Benchmark for LiNO3 (R-3c)

Entropy at 300 K
- expt.: 90 J/(mol K) (standard entropy, 298 K)
- expt.: 88.7 J/(mol K) (standard entropy, hexagonal, 298 K)
- expt.: 88 J/(mol K) (standard entropy, trigonal)
- calculated, PET-OMAD-S (machine-learned potential): 82.2 J/(K mol LiNO3)
- calculated, DFT-PBEsol: 83.85 J/(K mol LiNO3)

Formation energy
- expt.: -482.3 kJ/mol, or -0.9997 eV/atom (formation enthalpy, trigonal, 298 K)
- expt.: -483.1 kJ/mol, or -1.001 eV/atom (formation enthalpy, 298 K)
- calculated, HSE06+D3: -1.01 eV/atom
- calculated, PET-OMATPES (a learned potential that was trained on r2SCAN), at its own relaxed structure and not DFT's: -0.992 eV/atom
- calculated, DFT-PBEsol: -1.103 eV/atom
- calculated, revPBE: -0.823 eV/atom
- calculated, RPA, on the r2SCAN structure: -0.96 eV/atom
- calculated, DFT (LDA): -1.345 eV/atom
- calculated, DFT (r2SCAN): -1.028 eV/atom
- calculated, hybrid DFT (HSE06): -0.95 eV/atom
- calculated, MACE-MPA-0 (machine-learned potential): -1.144 eV/atom
- calculated, PBE0: -0.951 eV/atom
- calculated, SevenNet-0 (machine-learned potential): -1.017 eV/atom
- calculated, HSEsol: -1.044 eV/atom
- calculated, MS2: -0.953 eV/atom
- calculated, DFT-PBE: -0.973 eV/atom

Lattice thermal conductivity at 300 K
- expt.: 1.35 W/(m K) (thermal conductivity)
- expt.: 1.37 W/(m K) (thermal conductivity, solid)
- calculated, Boltzmann equation in r2SCAN+rVV10: 3.58 W/(m K)

Lattice constant c
- expt.: 15.22 Å
- expt.: 15.215 Å (single crystal, single-crystal X-ray diffraction)
- calculated, r2SCAN0: 14.93 Å
- calculated, BLYP: 15.64 Å
- calculated, rVV10: 14.96 Å
- calculated, MS2: 15.03 Å
- calculated, DFT-PBEsol: 14.89 Å
- calculated, hybrid DFT (HSE06): 15.28 Å
- calculated, optB86b-vdW: 14.97 Å
- calculated, DFT (LDA): 14.32 Å
- calculated, B3LYP: 15.39 Å
- calculated, DFT (r2SCAN): 14.96 Å
- calculated, vdW-DF3-opt2: 14.89 Å
- calculated, PBE0: 15.25 Å
- calculated, BEEF-vdW: 15.67 Å
- calculated, DFT-PBE: 15.39 Å

Lattice constant a
- expt.: 4.692 Å (single crystal, single-crystal X-ray diffraction)
- expt.: 4.68 Å (G0_1 type)
- calculated, DFT (r2SCAN): 4.676 Å
- calculated, DFT-PBEsol: 4.688 Å
- calculated, B3LYP: 4.722 Å
- calculated, DFT (LDA): 4.59 Å
- calculated, BEEF-vdW: 4.779 Å
- calculated, DFT-PBE: 4.754 Å
- calculated, vdW-DF3-opt2: 4.686 Å
- calculated, PBE0: 4.694 Å
- calculated, hybrid DFT (HSE06): 4.695 Å
- calculated, HSE06+D3: 4.647 Å
- calculated, r2SCAN0: 4.638 Å
- calculated, vdW-DF2: 4.753 Å
- calculated, AM05: 4.734 Å
- calculated, r2SCAN+rVV10: 4.648 Å

Heat capacity at 300 K
- expt.: 80.12 J/(mol K) (heat capacity, 298.15 K)
- expt.: 83.3 J/(mol K) (heat capacity, 298 K)
- calculated, PBEsol, quasi-harmonic to first order, at constant pressure, with the electrons' part, if any: 87 J/(K mol LiNO3)
- calculated, DFT-PBEsol: 84.45 J/(K mol LiNO3)
- calculated, PET-OMAD-S (machine-learned potential): 83.55 J/(K mol LiNO3)

Bulk modulus
- expt.: 40 GPa
- calculated, DFT-PBEsol: 43.81 GPa
- calculated, r2SCAN+rVV10: 51 GPa
- calculated, DFT (r2SCAN): 46 GPa
- calculated, MACE-MPA-0 (machine-learned potential): 43.06 GPa
- calculated, PET-OMAD-S (machine-learned potential): 43.08 GPa
- calculated, SevenNet-0 (machine-learned potential): 39.5 GPa
- calculated, hybrid DFT (HSE06): 41 GPa
- calculated, DFT (LDA): 57.11 GPa

Highest zone-center phonon (calculated without LO-TO splitting)
- expt.: 1385 cm⁻¹ (single crystal, polarized Raman spectroscopy)
- calculated, r2SCAN+rVV10: 1407 cm⁻¹
- calculated, SevenNet-l3i5 (machine-learned potential): 1351 cm⁻¹
- calculated, DFT-PBEsol: 1410 cm⁻¹
- calculated, r2SCANh: 1443 cm⁻¹
- calculated, PET-OMAD-S (machine-learned potential): 1384 cm⁻¹
- calculated, MACE-MPA-0 (machine-learned potential): 1327 cm⁻¹
- calculated, vdW-DF2: 1220 cm⁻¹
- calculated, HSEsol: 1493 cm⁻¹
- calculated, hybrid DFT (HSE06): 1467 cm⁻¹
- calculated, DFT-PBE: 1367 cm⁻¹
- calculated, PBEsol+U: 1385 cm⁻¹
- calculated, DFT (r2SCAN): 1406 cm⁻¹

Density
- expt.: 2.38 g/cm³ (given as specific gravity)
- expt.: 2.37 g/cm³
- calculated, DFT-PBE: 2.28 g/cm³
- calculated, r2SCAN+rVV10: 2.48 g/cm³
- calculated, DFT-PBEsol: 2.424 g/cm³
- calculated, r2SCANh: 2.44 g/cm³
- calculated, DFT (LDA): 2.629 g/cm³
- calculated, DFT (r2SCAN): 2.42 g/cm³
- calculated, rev-vdW-DF2: 2.39 g/cm³
- calculated, hybrid DFT (HSE06): 2.36 g/cm³